Simulation summary

| Formula | Symmetry | System | lab value | Functional | Remark | Result |
|---|---|---|---|---|---|---|
| NaTaO3 | R-3 | - | NaTaO3 (Pnma): volume = 12.54 Å³/atom (diffraction) | GGA-PBEsol | - | mean atomic volume 13 Å³ per atom |
| La2GaAl2Si | P-6m2, hexagonal | - | - | r²SCAN | - | N_5d(EF) of La in states/(eV·La atom) 0.76; N_4f(EF) of La in states/(eV·La atom) 0.061; N_4s(EF) of Ga in states/(eV·Ga atom) 0.002; N_4p(EF) of Ga in states/(eV·Ga atom) 0.15; N_3p(EF) of Al in states/(eV·Al atom) 0.17; N_3p(EF) of Si in states/(eV·Si atom) 0.18 |
| ordered Mg0.5Zn0.5Se | P3m1, trigonal | Al-on-Mg substitution (Al_{Mg}), at the defect's most favorable μ limit | - | r2SCAN+rVV10 with HSE06 band edges | - | E_form at the VBM (q = +1) -1.94 eV; E_form at the VBM (q = 0) 0.80 eV |
| Y4Bi3Se | Cmmm, orthorhombic | - | - | r2SCAN+rVV10 | - | ε1 at 633 nm 10; imaginary dielectric function ε2(633 nm) 10 |
| Ge0.96875Sn0.03125/Al0.3125Ga0.6875As heterostructure, coherently strained to (110)-oriented Ge | - | - | - | HSE06 + SOC | - | valence band offset of Ge0.96875Sn0.03125 with respect to Al0.3125Ga0.6875As 0.860 eV; theoretical bandgap of Ge0.96875Sn0.03125 0.579 eV; theoretical bandgap of Al0.3125Ga0.6875As 1.719 eV |
| FrMgCoF6 | Imma, orthorhombic | - | - | r2SCAN+U | - | Co 3d electron count per atom (filled states) 6.6; VBM-referenced center of mass of the occupied Co 3d partial DOS -4.28 eV; F 2p electron count per atom (filled states) 5.8; VBM-referenced center of mass of the occupied F 2p partial DOS -1.89 eV |
| Zr2Nb | C2/m | - | - | r²SCAN | - | Zr 4d electron count per atom (filled states) 3.0; barycentre of the filled part of the Zr 4d band referenced to the Fermi energy -1.41 eV; Nb 4d electron count per atom (filled states) 4.4; barycentre of the filled part of the Nb 4d band referenced to the Fermi energy -1.36 eV |
| Ba3V2O8(0001)/SrMg2As2(0001) heterojunction | - | - | - | r2SCAN+rVV10 with HSE06 band edges | - | valence band offset of Ba3V2O8 with respect to SrMg2As2 -3.66 eV; conduction band offset of Ba3V2O8 with respect to SrMg2As2 -0.177 eV |
| Sc2FeIr5B2 (311) surface | P4/mbm, tetragonal | - | - | RPBE | - | RPBE ΔE_ads(*H) -0.86 eV; RPBE ΔE_ads(*O) -1.13 eV; RPBE adsorption energy of H relative to that of O 0.27 eV |
| zinc-blende indium(III) phosphide | - | interstitial Ti (Ti_{i}) diffusion, net charge +4 | - | CCSD(T) embedded in RPA+ | - | three-dimensional diffusion barrier 2.33 eV |
| chalcopyrite cadmium silicon arsenide | - | - | band gap = 1.55 eV (chalcopyrite, 298 K, direct) | HSE | - | theoretical direct band gap 1.443 eV |
| Pm-3m Cu3Au(100) on Im-3m Nb(100) | - | - | - | r2SCAN+rVV10 | - | work of interfacial separation 3.61 J/m²; shortest interatomic distance across the interface 2.55 angstrom; work function difference (Cu3Au minus Nb) 0.99 eV |
| ZrPd5Ge | P4/mmm | - | - | r²SCAN | - | imaginary dielectric function ε2 (interband only) at 3 eV 15; imaginary dielectric function ε2 (interband only) at 5 eV 9.3 |
| zirconium monosilicide (ZrSi) | Pnma, orthorhombic | - | - | r²SCAN | - | C_abs/V of a small sphere in water (400–700 nm) 14 μm²/μm³; C_abs/V of a small sphere in water (700–1350 nm) 5.3 μm²/μm³ |
| Pt2Al3 | I4/mmm, tetragonal | - | - | HSE | - | mean atomic volume 15 Å³ per atom |
| stannite Cu2CoSiS4 | - | - | - | r²SCAN | - | m*_DOS (electrons) 4.2 mₑ; effective density of states in the conduction band at 300 K 2.2e+20 cm^-3; CB1–CB2 separation within the CBM spin channel 0.06 eV; valence-band hole effective mass 1.1 mₑ; hole density-of-states effective mass 2.7 mₑ; Nv at 300 K 1.1e+20 cm^-3 |
| RuGa3 | P42/mnm | (001) surface, ending in RuGa over Ga, from the bulk band edges | - | r²SCAN | - | surface ionization potential 4.7 eV |
| CrMn7BeAl3B8 | Pmm2 | - | - | r²SCAN | - | volumetric mass density 5.50 g cm⁻³; energy above the convex hull of competing phases 46 meV atom⁻¹; total DOS at the Fermi energy 0.44 per eV per atom |
| Al3YC3 | R-3m, rhombohedral | random substitutional alloy | - | HSE | The cell didn't keep the structure that is given, since its atoms moved up to 1.2 Å from their sites, so its values are those of a distorted form | theoretical band gap 1.4 eV |
| Fd-3m C(110) on F-43m TmNiSb(110) | - | - | - | r2SCAN+rVV10 | - | shortest interatomic distance across the interface 2.08 angstrom |
| BiICl4 | C2/c, monoclinic | - | - | r2SCAN+rVV10 | - | I NQCC (absolute value) 2968 MHz; highest NQR transition frequency for I 890 MHz |
| Ta2Nb | P-3m1 | - | - | r²SCAN | - | surface energy of the most stable facet and termination 2.17 J/m²; work function Φ for the most stable facet and termination 4.58 eV |
| Y2AgIn | Fm-3m, cubic | - | - | r²SCAN | - | ωp 2.9 eV; vF,rms 0.37 ×10⁶ m/s; ω_log 7.3 meV; Allen–Dynes root-mean-square phonon frequency ω2 10 meV; λ⟨(ħω)²⟩ 39 meV²; phonon energy at which the cumulative electron-phonon coupling λ(ω) reaches half its total 5.9 meV |
| Se2O2F2 | C2, monoclinic | - | - | r²SCAN | signs depend on the cell's orientation | nonlinear optical coefficient d16 -21.7 pm/V; nonlinear optical coefficient d22 -10.6 pm/V; nonlinear optical coefficient d14 4.07 pm/V; nonlinear optical coefficient d23 1.12 pm/V |